Within PET-OMAD-S (machine-learned potential), scandium trialuminide (ScAl3) (space group R$\bar{3}$m, #166) is found to have a mean linear thermal expansion coefficient at 300 K of 14.95 10⁻⁶/K, a mean Grüneisen parameter at 300 K of 1.687, a heat capacity at constant pressure at 300 K of 91.28 J/(mol K) and an entropy at 298.15 K of 95.32 J/(mol K). When ScAl3 (Pm-3m) is measured, the linear thermal expansion coefficient is 16 10⁻⁶/K (polycrystal, 298 to 1173 K, push-rod dilatometry). PtSi2 (space group Fm-3m) was studied in DFT-PBEsol, where its mean linear thermal expansion coefficient at 300 K equals 8.233 10⁻⁶/K, its mean Grüneisen parameter at 300 K equals 1.775, its heat capacity at constant pressure at 300 K equals 67.83 J/(mol K) and its entropy at 298.15 K equals 80.52 J/(mol K). Within DFT-PBEsol, ScYP$_{2}$ (space group P4/mmm, #123) is found to have a mean linear thermal expansion coefficient at 300 K of 9.634 10⁻⁶/K, a mean Grüneisen parameter at 300 K of 1.494, a heat capacity at constant pressure at 300 K of 91.00 J/(mol K) and an entropy at 298.15 K of 103.04 J/(mol K). SnCu$_{3}$ (space group Pm$\bar{3}$m, #221) was studied in PET-OMAD-S (machine-learned potential), where its mean linear thermal expansion coefficient at 300 K equals 23.98 10⁻⁶/K, its mean Grüneisen parameter at 300 K equals 2.808, its heat capacity at constant pressure at 300 K equals 102.20 J/(mol K) and its entropy at 298.15 K equals 158.32 J/(mol K). When SnCu3 (phase not stated) is measured, the heat capacity is 101 J/(mol K) (298 K). When SnCu3 (ε, orthorhombic, Cmcm) is measured, the linear thermal expansion coefficient is 19 10⁻⁶/K. Within DFT-r2SCAN, Si2S3O (space group C2) is found to have a mean linear thermal expansion coefficient at 300 K of 8.473 10⁻⁶/K, a mean Grüneisen parameter at 300 K of 0.505, a heat capacity at constant pressure at 300 K of 114.12 J/(mol K) and an entropy at 298.15 K of 122.94 J/(mol K). Within DFT-PBEsol, B2 IrSc (space group Pm$\bar{3}$m, #221) is found to have a mean linear thermal expansion coefficient at 300 K of 7.377 10⁻⁶/K, a mean Grüneisen parameter at 300 K of 1.720, a heat capacity at constant pressure at 300 K of 46.92 J/(mol K) and an entropy at 298.15 K of 63.98 J/(mol K). Pt$_{3}$IrTi$_{4}$Ge$_{4}$ (space group P$\bar{4}$3m, #215) was studied in DFT-r2SCAN, where its mean linear thermal expansion coefficient at 300 K equals 7.023 10⁻⁶/K, its mean Grüneisen parameter at 300 K equals 1.600, its heat capacity at constant pressure at 300 K equals 285.4 J/(mol K) and its entropy at 298.15 K equals 372.7 J/(mol K). Within DFT-r2SCAN, IrRu3 (space group P63/mmc) is found to have a mean linear thermal expansion coefficient at 300 K of 5.967 10⁻⁶/K, a mean Grüneisen parameter at 300 K of 2.195, a heat capacity at constant pressure at 300 K of 96.04 J/(mol K) and an entropy at 298.15 K of 117.32 J/(mol K). Ti2NiPtGe2 (space group P-4m2) was studied in PET-OMAD-S (machine-learned potential), where its mean linear thermal expansion coefficient at 300 K equals 7.260 10⁻⁶/K, its mean Grüneisen parameter at 300 K equals 1.393, its heat capacity at constant pressure at 300 K equals 138.78 J/(mol K) and its entropy at 298.15 K equals 171.84 J/(mol K). Within DFT-PBEsol, Sn$_{2}$PdAg$_{5}$ (space group I4/mmm, #139) is found to have a mean linear thermal expansion coefficient at 300 K of 19.57 10⁻⁶/K, a mean Grüneisen parameter at 300 K of 2.855, a heat capacity at constant pressure at 300 K of 207.12 J/(mol K) and an entropy at 298.15 K of 360.64 J/(mol K). NbCr (space group Pm$\bar{3}$m, #221) was studied in DFT (LDA), where its mean linear thermal expansion coefficient at 300 K equals 6.523 10⁻⁶/K, its mean Grüneisen parameter at 300 K equals 1.702, its heat capacity at constant pressure at 300 K equals 47.28 J/(mol K) and its entropy at 298.15 K equals 55.08 J/(mol K). cubic cadmium selenide (CdSe) (space group F$\bar{4}$3m, #216) was studied in DFT-PBEsol, where its mean linear thermal expansion coefficient at 300 K equals 3.757 10⁻⁶/K, its mean Grüneisen parameter at 300 K equals 0.418, its heat capacity at constant pressure at 300 K equals 48.18 J/(mol K) and its entropy at 298.15 K equals 86.06 J/(mol K). As measured, CdSe (P63mc) has a linear thermal expansion coefficient of 3.8 10⁻⁶/K (300 K) and a heat capacity of 48.8 J/(mol K) (300 K). As measured, CdSe (hexagonal, P63mc) has a standard entropy of 83.3 J/(mol K) (298 K). yttrium orthovanadate (YVO4) (space group I4$_{1}$/amd, #141) was studied in PET-OMAD-S (machine-learned potential), where its mean linear thermal expansion coefficient at 300 K equals 4.027 10⁻⁶/K, its mean Grüneisen parameter at 300 K equals 0.673, its heat capacity at constant pressure at 300 K equals 112.26 J/(mol K) and its entropy at 298.15 K equals 116.22 J/(mol K). In the lab, it shows a linear thermal expansion coefficient of 7.3 10⁻⁶/K and a heat capacity of 104 J/(mol K) (single crystal, 300 K). Within DFT-r2SCAN, WC-type molybdenum mononitride (MoN) is found to have a mean linear thermal expansion coefficient at 300 K of 7.261 10⁻⁶/K, a mean Grüneisen parameter at 300 K of 2.383, a heat capacity at constant pressure at 300 K of 41.56 J/(mol K) and an entropy at 298.15 K of 39.24 J/(mol K). InTlCu$_{2}$Se$_{4}$ (space group I$\bar{4}$, #82) was studied in PET-OMAD-S (machine-learned potential), where its mean linear thermal expansion coefficient at 300 K equals 7.527 10⁻⁶/K, its mean Grüneisen parameter at 300 K equals 0.798, its heat capacity at constant pressure at 300 K equals 193.12 J/(mol K) and its entropy at 298.15 K equals 334.72 J/(mol K). platinum (Pt) was studied in DFT-PBEsol, where its mean linear thermal expansion coefficient at 300 K equals 8.270 10⁻⁶/K, its mean Grüneisen parameter at 300 K equals 2.572, its heat capacity at constant pressure at 300 K equals 25.79 J/(mol K) and its entropy at 298.15 K equals 40.69 J/(mol K). In the lab, Pt (Fm-3m) shows a linear thermal expansion coefficient of 8.9 10⁻⁶/K (293 K, selected literature value), a Grüneisen parameter of 2.54 (fcc), a heat capacity of 25.4 J/(mol K) (300 K) and a standard entropy of 41.6 J/(mol K) (298.15 K, evaluated compilation). InAl$_{3}$P$_{4}$ (space group Cm, #8) was studied in DFT-PBEsol, where its mean linear thermal expansion coefficient at 300 K equals 2.638 10⁻⁶/K, its mean Grüneisen parameter at 300 K equals 0.394, its heat capacity at constant pressure at 300 K equals 169.60 J/(mol K) and its entropy at 298.15 K equals 194.16 J/(mol K). Ti3VC4 (space group Pm-3m) was studied in PET-OMAD-S (machine-learned potential), where its mean linear thermal expansion coefficient at 300 K equals 5.214 10⁻⁶/K, its mean Grüneisen parameter at 300 K equals 1.330, its heat capacity at constant pressure at 300 K equals 139.84 J/(mol K) and its entropy at 298.15 K equals 105.84 J/(mol K). AlVO4 (space group Cmcm) was studied in PET-OMAD-S (machine-learned potential), where its mean linear thermal expansion coefficient at 300 K equals 5.768 10⁻⁶/K, its mean Grüneisen parameter at 300 K equals 0.690, its heat capacity at constant pressure at 300 K equals 103.26 J/(mol K) and its entropy at 298.15 K equals 84.48 J/(mol K). Within PET-OMAD-S (machine-learned potential), hcp magnesium (Mg) (space group P6$_{3}$/mmc, #194) is found to have a mean linear thermal expansion coefficient at 300 K of 25.62 10⁻⁶/K, a mean Grüneisen parameter at 300 K of 1.568, a heat capacity at constant pressure at 300 K of 24.34 J/(mol K) and an entropy at 298.15 K of 31.41 J/(mol K). Experimentally, it has a linear thermal expansion coefficient of 26 10⁻⁶/K (hcp, 273 to 373 K), a Grüneisen parameter of 1.42, a heat capacity of 24.8 J/(mol K) (hcp, 293 K) and a standard entropy of 32.68 J/(mol K) (hcp (A3), 298 K). AlWO$_{4}$ (space group P2$_{1}$/c, #14) was studied in DFT-r2SCAN, where its mean linear thermal expansion coefficient at 300 K equals 3.942 10⁻⁶/K, its mean Grüneisen parameter at 300 K equals 0.962, its heat capacity at constant pressure at 300 K equals 110.22 J/(mol K) and its entropy at 298.15 K equals 94.92 J/(mol K). HgCaF$_{4}$ (space group P4/mmm, #123) was studied in DFT-r2SCAN, where its mean linear thermal expansion coefficient at 300 K equals 17.29 10⁻⁶/K, its mean Grüneisen parameter at 300 K equals 1.913, its heat capacity at constant pressure at 300 K equals 138.24 J/(mol K) and its entropy at 298.15 K equals 164.04 J/(mol K). Within DFT-r2SCAN, rhodium aluminide (RhAl) (space group P4/mmm, #123) is found to have a mean linear thermal expansion coefficient at 300 K of 8.286 10⁻⁶/K, a mean Grüneisen parameter at 300 K of 1.911, a heat capacity at constant pressure at 300 K of 45.30 J/(mol K) and an entropy at 298.15 K of 49.34 J/(mol K). zircon-type ScVO4 (space group I41/amd) was studied in DFT-PBEsol, where its mean linear thermal expansion coefficient at 300 K equals 5.425 10⁻⁶/K, its mean Grüneisen parameter at 300 K equals 1.000, its heat capacity at constant pressure at 300 K equals 111.06 J/(mol K) and its entropy at 298.15 K equals 110.82 J/(mol K). In experiments on it, the linear thermal expansion coefficient is 3.9 10⁻⁶/K (zircon, along a, 293 to 1473 K, high-temperature XRD).